First-principles data

| formula | space group | system | method | remark | result | measured |
|---|---|---|---|---|---|---|
| MgPd2Pt | P4/mmm, no. 123 | - | r2SCAN meta-GGA | - | N(E) within ~0.2 eV of EF 0.929 states/eV per atom; ⟨vF⟩ 3.880 10⁵ m/s | - |
| Au11LaSn | C2/m, no. 12 | - | r2SCAN meta-GGA | - | ε1 at 633 nm -13; absorptive part ε2 of the complex permittivity for 633 nm light 16 | - |
| O24P6SbV5 | P1, no. 1 | - | r2SCAN+U | - | shortest P–O bond length 1.50 Å; shortest V–O bond length 1.91 Å; shortest Sb–O bond length 2.22 Å | - |
| TaAs2(100) deposited on InSe(0001) [P-6m2] | - | - | r2SCAN+rVV10 | this method failed a lab check: work of separation | work of separation per unit area 0.357 J/m^2 | - |
| Ga2Si2O7 | P21/c | holes | HSE06 + spin-orbit coupling | The holes are so heavy that they may hop rather than move in bands, which the calculation assumes | maximum S²σ/τ at room temperature 21 ×10¹⁰ W/(m K² s); maximum S²σ/τ at 600 K 23 ×10¹⁰ W/(m K² s); maximum S²σ/τ at 900 K 23 ×10¹⁰ W/(m K² s) | - |
| Pd2Pt9Rh | P4/mmm, no. 123 | - | r2SCAN meta-GGA | - | EFG Vzz (Rh) -0.75 ×10²¹ V/m²; ηQ(Rh) 0.00; EFG Vzz (Pd) -0.52 ×10²¹ V/m²; ηQ(Pd) 0.00; magnitude of the Pd quadrupole coupling constant 8.26 MHz; position of the highest-frequency peak in the palladium NQR spectrum 2.48 MHz | - |
| Be4K10O9 | P-1, no. 2 | - | r2SCAN meta-GGA | - | mean K Bader volume 19.2 Å3; mean Be Bader volume 1.7 Å3; mean O Bader volume 19.2 Å3 | - |
| TiTeSe4 | C2/m | - | r2SCAN+rVV10 | - | bulk modulus B0 33 GPa | - |
| At2Cl2Cs2Pb | I4/mmm, no. 139 | uniaxially strained by +2% along [110], zero transverse strain | HSE06 hybrid DFT | - | calculated smallest direct gap 3.060 eV | - |
| gamma-Ge4O9Pb | - | - | r2SCAN meta-GGA | - | mean Pb Bader volume 23.0 Å3; mean Ge Bader volume 7.1 Å3; mean O Bader volume 14.1 Å3 | - |
| CuGeS7Y3 | P63, no. 173 | zirconium on the yttrium site (Zr_Y), growth conditions giving the lowest defect formation energy | r2SCAN with HSE06 band edges | - | formation energy (EF = Eg/2) 0.76 eV | - |
| NbO8V3 | Cm, no. 8 | - | r2SCAN+U | - | MFP above which phonons contribute half of κL at room temperature from the Boltzmann transport equation with r²SCAN+U 36.4 nm; four-phonon contribution to the total scattering rate of heat-carrying phonons at room temperature (BTE, r2SCAN+U) 6.7 % | - |
| C26H20N6O12 | P-1, no. 2 | - | r2SCAN+rVV10 | - | N 2p orbital occupancy per atom 2.4; VBM-referenced center of mass of the occupied N 2p partial DOS -7.24 eV | - |
| AlNbRh2 | P4/mmm, no. 123 | - | PET-MAD-S 1.6 (machine-learned potential) | - | volume 14.6 Å^3/atom | - |
| Sc5Pd2Al4 | Pbam | - | r2SCAN meta-GGA | - | absorption cross section per particle volume (C_abs/V) for a small sphere immersed in water, 400 to 700 nm 17 μm²/μm³; absorption cross section per particle volume (C_abs/V) for a small sphere immersed in water, 700 to 1350 nm 5.3 μm²/μm³ | - |
| mullite-type BiMn2O5 | - | - | r2SCAN+U | - | volume 11.7 Å^3/atom | volume 11.59 Å³/atom (diffraction) |
| Ni3Sb4Sr2Zr | P-4m2, no. 115 | - | HISS | - | N(E) within ~0.2 eV of EF 0.322 states/eV per atom | - |
| AsCl3Sr2Yb | P4/mmm, no. 123 | - | r2SCAN+rVV10 shifted to the HSE06 gap | - | calculated absorption threshold measured from the band-gap energy 0.00 eV; energy at which direct absorption first reaches 10 per micrometre 2.12 eV; direct-transition absorption coefficient α(589 nm) 8.6 per μm; ideal solar cell efficiency η (thickness L = 0.5 μm, direct absorption) 21.5 % | - |
| Br3La | P63/mmc, no. 194 | - | HSE06 hybrid DFT | - | calculated Eg 3.72 eV | Br3La (P63/m): optical gap 5.4 eV (10 K, synchrotron luminescence excitation spectra) |
| BiNa2Se2Te2Y | P2/m, no. 10 | - | HSE06 hybrid DFT | - | ΔEf -1.21 eV atom⁻¹ | - |
| LiFeSi2 | Fm-3m | - | r2SCAN meta-GGA | - | shear modulus 82 GPa; elastic modulus 210 GPa | - |
| As2W | C2/m, no. 12 | biaxial ε∥ = +2.4%, (010) plane | r2SCAN+SOC | - | calculated Eg 0.00 eV | - |
| ClSe2ThTl | P21/m, no. 11 | - | r2SCAN+rVV10 | - | average electron effective mass 1.60 m_0 | - |
| InNiY(10-10) surface | P-62m, no. 189 | top layer Y, then Ni | r2SCAN meta-GGA | - | direction-averaged surface stress (tensile positive) 0.6 N/m | - |
| B4Co3Fe | Pm, no. 6 | - | r2SCAN meta-GGA | - | Fe 3d orbital occupancy per atom 6.8; centroid of the occupied Fe 3d PDOS (EF = 0) -2.72 eV; Co 3d orbital occupancy per atom 7.8; centroid of the occupied Co 3d PDOS (EF = 0) -2.32 eV; B 2p orbital occupancy per atom 2.6; centroid of the occupied B 2p PDOS (EF = 0) -5.71 eV | - |
| Pd3Ni4 | Imm2 | spins ferromagnetic | HISS | - | N(E) within ~0.4 eV of EF 0.281 states/eV per atom; near-EF spin polarization -28.99 %; largest on-site spin moment 1.402 Bohr magnetons | - |
| Ni9Sb2Sn | P4/mmm, no. 123 | - | r2SCAN meta-GGA | - | unscreened Drude plasma energy 3.35 eV; lowest principal unscreened plasma frequency 3.02 eV; ħω of the lowest plasmon 16.69 eV; plasmonic quality factor −ε1/ε2 at 633 nm 0.57; solar absorptivity of the opaque material 39 %; T_lum (film thickness 10 nm) 28 % | - |
| BaCdAsF | P4/nmm | +0.75% uniaxial strain along [001] | HSE06 hybrid DFT | - | calculated smallest direct gap 1.720 eV; directionally averaged hole effective mass (harmonic mean) 0.413 m_0 | - |
| Be2SiC2 | P42/nmc | (001) surface | r2SCAN meta-GGA | - | surface energy γ 1.74 J/m^2 | - |
| V2WO8 | Cm | F on O's site, site 2a at 0.0 0 0.62, in the growth that favours it most | r2SCAN with HSE06 band edges | further charges may be stable | formation energy (EF = Eg/2) -0.88 eV | - |
| CaAg5Zn2 | Immm | - | r2SCAN meta-GGA | - | unscreened Drude plasma energy 5.62 eV; lowest principal unscreened plasma frequency 5.39 eV; ħω of the lowest plasmon 7.89 eV; plasmonic quality factor −ε1/ε2 at 633 nm 2.5; solar absorptivity of the opaque material 18 %; T_lum (film thickness 10 nm) 40 % | - |
| SrTiPt | P4/nmm | - | DFT-LDA | - | calculated Eg 0.00 eV | - |